{"compound": "monoclinic Ba4Rh3O10", "space_group": "P2_1/c, No. 14", "method": "hybrid DFT (HSE06)", "sizes of the largest moments within atomic spheres (Rh) [μB]": 0.57, "sizes of the largest moments within atomic spheres (O) [μB]": 0.15}
{"compound": "trigonal rubidium iron molybdate", "space_group": "P-3, No. 147", "method": "hybrid DFT (HSE06)", "sizes of the largest moments within atomic spheres (Fe) [μB]": 4.08, "experiment": "ordered moment = 3.9 μB (for Fe, 2 K, neutron diffraction)"}
{"compound": "cubic Cs2TlFeF6", "space_group": "Fm-3m, No. 225", "method": "hybrid DFT (HSE06)", "sizes of the largest moments within atomic spheres (Fe) [μB]": 4.12}
{"compound": "monoclinic CaLaTi2O6", "space_group": "Pc, No. 7", "method": "hybrid DFT (HSE06)", "sizes of the largest moments within atomic spheres (Ti) [μB]": 0.61}
{"compound": "rhombohedral MgCrF6", "space_group": "R-3, No. 148", "method": "hybrid DFT (HSE06)", "sizes of the largest moments within atomic spheres (Cr) [μB]": 1.64}
{"compound": "tetragonal NiGaCrO4", "space_group": "P4_122, No. 91", "method": "hybrid DFT (HSE06)", "sizes of the largest moments within atomic spheres (Cr) [μB]": 2.45, "sizes of the largest moments within atomic spheres (Ni) [μB]": 1.70}
{"compound": "triclinic Ag2CrF6", "space_group": "P-1, No. 2", "method": "hybrid DFT (HSE06)", "sizes of the largest moments within atomic spheres (Cr) [μB]": 1.70}
{"compound": "triclinic Ca3Fe2Re2O12", "space_group": "P1, No. 1", "method": "hybrid DFT (HSE06)", "sizes of the largest moments within atomic spheres (Fe) [μB]": 3.55}
{"compound": "triclinic Ac2MgMoO6", "space_group": "P-1, No. 2", "method": "hybrid DFT (HSE06)", "sizes of the largest moments within atomic spheres (Mo) [μB]": 1.04}
{"compound": "monoclinic C4H12CuN2O4", "space_group": "P2_1/c, No. 14", "method": "hybrid DFT (HSE06)", "sizes of the largest moments within atomic spheres (Cu) [μB]": 0.71}
{"compound": "monoclinic AcMnGeO5", "space_group": "C2/c, No. 15", "method": "hybrid DFT (HSE06)", "sizes of the largest moments within atomic spheres (Mn) [μB]": 3.23}
{"compound": "orthorhombic Ba4GaIr2O10", "space_group": "Cmc2_1, No. 36", "method": "hybrid DFT (HSE06)", "sizes of the largest moments within atomic spheres (Ir) [μB]": 0.58, "sizes of the largest moments within atomic spheres (O) [μB]": 0.13}
{"compound": "monoclinic LaMoF6", "space_group": "C2/m, No. 12", "method": "hybrid DFT (HSE06)", "sizes of the largest moments within atomic spheres (Mo) [μB]": 1.71}
{"compound": "monoclinic ZrNb2Te6", "space_group": "C2/m, No. 12", "method": "hybrid DFT (HSE06)", "sizes of the largest moments within atomic spheres (Nb) [μB]": 0.48}
{"compound": "monoclinic CrH2Br6", "space_group": "C2/c, No. 15", "method": "hybrid DFT (HSE06)", "sizes of the largest moments within atomic spheres (Cr) [μB]": 2.91}